DFT results

Calculations on L21 Fe2MnSi with RPBE yield a spin magnetic moment μS on the iron atom of 0.62 μ_B and a spin magnetic moment μS on the manganese atom of 2.54 μ_B. In experiments on it, the ordered moment is 2.3 μB (L2_1 full Heusler, for Mn, neutron diffraction).
With r²SCAN+D4, we obtain for PbO-type FeTe a spin magnetic moment μS on the iron atom of 3.08 μ_B. When it is measured, the ordered moment is 2.3 μB (for Fe, approximate).
Calculations on FePS3 in C2/m (on the r2SCAN+rVV10 structure) with PBEsol with its own U and V yield a spin magnetic moment μS on the iron atom of 3.53 μ_B. In the lab, it shows an ordered moment of 4.52 μB (monoclinic layered, single crystal, for Fe, 2 K, single-crystal neutron diffraction).
With optB88-vdW, we obtain for Fe2BP3O12 in P63/m a spin magnetic moment μS on the iron atom of 3.75 μ_B.
Calculations on Ba2BiFeS5 in Pnma with B3LYP yield a spin magnetic moment μS on the iron atom of 3.62 μ_B. Measurements on it find an ordered moment of 3.78 μB (orthorhombic Pnma, for Fe, neutron powder diffraction).
With r²SCAN+D4, we obtain for L12 FePd3 in Pm-3m a spin magnetic moment μS on the iron atom of 3.56 μ_B and a spin magnetic moment μS on the palladium atom of 0.36 μ_B. When FePd3 (Pm-3m) is measured, the ordered moment is 2.7 μB (Cu3Au type, for Fe) and the ordered moment is 0.42 μB (ordered, for Pd).